First-principles data

r2SCAN predicts that Ti2Pt9Ge (space group P4/mmm) has a compression modulus of 244 GPa. PET-OMAD-S (machine-learned potential) gives ordered SrMgSi0.5Ge0.5 (space group Ima2) an E_f of -0.5 eV/atom. r2SCAN predicts that BaAu2Ga6 (space group P4/mmm) has a Fermi-level DOS projected onto Ba 5d orbitals (per eV per Ba atom) of 0.36, a Fermi-level DOS projected onto Au 5d orbitals (per eV per Au atom) of 0.098, a Fermi-level DOS projected onto Ga 4s orbitals (per eV per Ga atom) of 0.076 and a Fermi-level DOS projected onto Ga 4p orbitals (per eV per Ga atom) of 0.25. r²SCAN+U predicts that FeZrNbO6 (space group P4_2nm) has a volume of 12 A^3/atom. r²SCAN+U predicts that NaCoPO4 (space group Pnma) has a ⟨V_Bader⟩(Na) of 7.7 Å3, a ⟨V_Bader⟩(Co) of 9.9 Å3, a ⟨V_Bader⟩(P) of 2.8 Å3 and a ⟨V_Bader⟩(O) of 13.8 Å3. r²SCAN shifted to the HSE06 gap+SOC predicts that MgGa2Te4 (space group I-4) has a theoretical blueshift of the absorption onset from the bandgap of 0.28 eV, an absorption threshold for vertical transitions at α = 10 μm⁻¹ of 2.56 eV, an α at 589 nm (direct transitions only) of 0.00 per μm and an ideal solar cell efficiency η (thickness L = 0.5 μm, direct absorption) of 15.7 %. r2SCAN gives NdRh2Ge2 (space group I4/mmm) a R at λ = 450 nm of 42 %, a R at λ = 550 nm of 44 %, a R at λ = 633 nm of 51 % and a R at λ = 650 nm of 52 %. r2SCAN gives a (010) slab of Rb2AgNbS4 (thickness ≈ 14 Å, Te substituted for the outermost S) a theoretical VBM–CBM gap of 1.4 eV. HSE06+SOC gives negative charge carriers (e⁻) in chalcopyrite beryllium silicon nitride a Seebeck coefficient S at room temperature and doping concentration 1e+18 cm⁻³ of -381 uV/K, a Seebeck coefficient S at room temperature and doping concentration 1e+19 cm⁻³ of -201 uV/K and a Seebeck coefficient S at room temperature and doping concentration 1e+20 cm⁻³ of -93 uV/K. r²SCAN+rVV10 predicts that Rb5SrNbAs4 (space group Cc) has a formation energy relative to the convex hull of 0.0 meV atom⁻¹, an E_coh per atom of 3.04 eV/atom and a density of 3.85 g/cm3. r2SCAN gives KBiCu2S3 (space group P-1) an effective mass of electrons of 1.80 m₀. r²SCAN+rVV10 predicts that C15H17N3OS (space group P-1) has a formation energy relative to the convex hull of 213 meV atom⁻¹, an E_coh per atom of 4.81 eV/atom and a density of 1.40 g/cm3. Experiment gives MnCO3 (R-3c) a C11 of 224 GPa (Brillouin scattering), a C12 of 93 GPa (Brillouin scattering) and a C13 of 76 GPa (Brillouin scattering). r²SCAN0 predicts that rhodochrosite (manganese(II) carbonate) (space group R-3c) has an aggregate shear modulus of 50.2 GPa, an effective isotropic Young modulus Y of 132 GPa, an orientation-averaged Poisson's ratio of 0.312, an elastic stiffness c11 of 230 GPa, an elastic stiffness c12 of 97.8 GPa and an elastic stiffness c13 of 78.8 GPa. r2SCAN predicts that PrOs4Sb12 (space group Im-3) has a DOS at EF with SOC of 0.58 per eV per atom. r2SCAN gives Ca2SnGe2 (space group P4/mbm) a magnetic moment per atom of 0.0 μ_B/atom. r²SCAN with HSE06 band edges gives the H interstitial (H_{i}) in Ca5Ge3O11 (space group P-1) (at the defect's most favorable μ limit) an E_f(q = +1, EF = E_VBM) of -2.15 eV and an E_f(q = -1, EF = E_VBM) of 5.00 eV. When unstrained SnS2 (hexagonal, P-3m1) is measured, the band gap is 2.3 eV. PBEsol+D3 predicts that 1T-tin(IV) sulfide ([0001], [11-20] shear strain component = +3.6%) has a theoretical VBM–CBM gap of 1.3 eV. MS-B86bl predicts that Sc3C (space group P63/mcm) has a density of states within about 0.2 eV of the Fermi energy of 1.510 states/eV per atom. r²SCAN with HSE06 band edges gives substitutional C on the O site (C_{O}) in rhodium sesquioxide (space group Pbcn) (Wyckoff position 4c at (0, 0.55, 0.25)) (remark: further charges may be stable) a zero-phonon line energy E_ZPL for capture of a hole by the defect with charge -1 of 1.47 eV, a Franck–Condon shift for hole capture at charge -1 of 0.25 eV, an average phonon energy ⟨ħω⟩ for hole trapping at a defect of charge -1 of 46 meV, a Huang–Rhys factor (lower bound) for hole capture in the -1 charge state of 5.4, a classical hole capture barrier (q = -1) of 1.50 eV and a PL peak position for radiative hole capture by the -1 charge state of 1.22 eV. r²SCAN+rVV10 predicts that MgFe3Cu2Al4 (space group P4/mmm) has a shear modulus G of 74 GPa and an E of 181 GPa. r2SCAN predicts that MgPd2Al (space group Fm-3m) has an avg. Bader charge (Mg) of 1.61 e, an avg. Bader charge (Pd) of -1.58 e and an avg. Bader charge (Al) of 1.55 e. optB88-vdW predicts that the (11-20) surface of FeCoNi2 (space group P-3m1) (3.7 Å film) has a theoretical VBM–CBM gap of 0.0 eV. r2SCAN predicts that the neutral Ir vacancy (V_{Ir}) (next to 1 Co, 8 Ir and 3 Ni) in Ir6CoNi (space group C2/m) (32-site supercell, all Δμ = 0 relative to the elemental phases) has an E_form of 2.0 eV. PBEsol predicts that the (210) surface of ReTc3 (space group Pm-3n) has a specific surface energy of 3.2 J/m².